| crystal | symmetry | system | theory | remark | total magnetic moment per atom [Bohr magnetons per atom] | experiment |
|---|---|---|---|---|---|---|
| KZnSb | No. 129 | - | HSE | - | 0.00 | - |
| potassium sulphite (K2SO3) | No. 164 | - | r²SCAN+rVV10 | - | 0.00 | - |
| Na2RaSiO4 | No. 11 | - | r²SCAN | - | 0.00 | - |
| Cs4Cu2Fe4O9 | No. 2 | - | r²SCAN+rVV10 | - | 0.00 | - |
| NaMn2FeO4 | No. 121 | - | r²SCAN+U | - | 0.62 | - |
| Ti3S4 | No. 176 | - | r²SCAN | - | 0.00 | - |
| Na3VO4·3H2O | No. 146 | - | r²SCAN+rVV10 | - | 0.00 | - |
| Ti4Mo3Zn | No. 123 | - | r²SCAN | - | 0.00 | - |
| Mg7Si3O13 | No. 218 | - | r²SCAN+rVV10 | - | 0.00 | - |
| B2 TiFe | - | on the lattice of TiRu | r²SCAN | doubtful | 0.30 | - |
| SrGeSb | Cmcm | - | r²SCAN | - | 0.00 | - |
| Sr2FeRuO6 | I4/mmm | - | r²SCAN+U | - | 0.00 | - |
| ZrAs | P63/mmc | - | GGA-PBE | - | 0.00 | - |
| BaAu2Sb2 | No. 11 | - | r²SCAN+rVV10 | - | 0.00 | - |
| CaGe2P2 | No. 166 | - | r²SCAN | - | 0.00 | - |
| Fe4CoB2P | No. 140 | - | r²SCAN | - | 1.17 | Fe4CoB2P (alloy, tetragonal Cr5B3 type, I4/mcm): saturation moment per atom = 0.8387 μB (5 K, SQUID magnetometry) |
| CaRhSi2 | No. 11 | - | GGA-PBEsol | - | 0.00 | - |
| titanium oxydifluoride (TiOF2) | No. 187 | - | r²SCAN+U | - | 0.00 | - |
| CoPd2Se2 | Ibam | - | r²SCAN | - | 0.00 | - |
| CsCuCrSe3 | Cmcm | - | r²SCAN | the magnetic order is undecided | 0.40 | - |
| La2GeI2 | No. 166 | - | rev-vdW-DF2 | - | 0.00 | - |
| Ta2WNi2B | No. 63 | - | GGA-PBE | - | 0.00 | - |
| Pb2CdSn2Te5 | No. 166 | - | r²SCAN+rVV10 | - | 0.00 | - |
| Zr3Te4S | No. 166 | - | r²SCAN+rVV10 | - | 0.00 | - |
| RbN4Br | No. 123 | - | r²SCAN+rVV10 | - | 0.00 | - |
| AgHgGaTe3 | No. 9 | - | HSE06+D3 | - | 0.00 | - |
| MnGeTe2 | Pm | - | r²SCAN+rVV10 | - | 0.00 | - |
| K2TlCl3 | No. 65 | - | r²SCAN | - | 0.00 | - |
| K2WF7 | No. 4 | - | r²SCAN+U | the magnetic order is undecided | 0.10 | - |
| TaOF3 | Cmcm | - | r²SCAN+rVV10 | - | 0.00 | - |
| hexagonal ditantalum nitride | No. 162 | - | r²SCAN | - | 0.00 | - |
| In2Te2Se | No. 9 | - | r²SCAN | - | 0.00 | - |